Table 6. Electron affinity of some elements
Element	EA (eV)
xenon	unbound
molybdenum	0.75